Computed values

According to r²SCAN+rVV10, C₆H₁₀HgO₂ (P2₁/c, #14) has a mean Bader basin volume (Hg) of 24.8 Å³, a mean Bader basin volume (H) of 6.6 Å³, a mean Bader basin volume (C) of 9.1 Å³ and a mean Bader basin volume (O) of 16.8 Å³. According to r²SCAN+rVV10, wurtzite LiCl has a volume of 20 Å³ per atom. Experiment gives LiCl (Fm-3m) a volume of 17.00 Å³/atom (diffraction). According to PBEsol+DMFT, GaNiMo₂ (F4̄3m, #216) has a largest lasting moment of a d shell in the paramagnet of 0.158 μB, a largest instantaneous moment of a d shell of 1.711 μB and a mass enhancement of the quasiparticles of 1.321. At the hybrid DFT (HSE06) level, the (111) Sn₂TiO₄ surface (P4₂/mbc, #135) (O-terminated, with O (out of SnO), Sn (out of SnO) and Sn beneath, from the bulk band edges) shows a surface ionization energy of 5.2 eV. At the r²SCAN+rVV10 level, melt-quenched amorphous 78.8ZnO·21.2Ga₂O₃ (remark: a learned potential made the glass) shows a harmonic heat capacity (100 K) of 0.230 J/(g K), a harmonic heat capacity (150 K) of 0.326 J/(g K), a harmonic heat capacity (200 K) of 0.400 J/(g K), a harmonic heat capacity (250 K) of 0.454 J/(g K), a harmonic heat capacity (300 K) of 0.494 J/(g K) and a harmonic heat capacity (400 K) of 0.544 J/(g K). At the r²SCAN with HSE06 band edges level, N on O's site in BaSm2PtO5 (P4/mbm) (site 8k at 0.36 0.86 0.26) shows a zero phonon line (electron capture at charge 0) of 2.26 eV, a relaxation energy (electron capture at charge 0) of 0.69 eV, a mean phonon energy (electron capture at charge 0) of 60 meV, a lower bound on the Huang Rhys factor (electron capture at charge 0) of 11.5 and an emission peak if radiative (electron capture at charge 0) of 1.57 eV. At the DFT (r2SCAN) level, Ti₃Ge₅As (C2, #5) shows a density of states within about 0.2 eV of the Fermi level of 0.343 states/eV per atom. At the DFT (r2SCAN) level, WAl12 (Im-3) shows a mean Bader charge (W) of -5.65 e and a mean Bader charge (Al) of 0.47 e.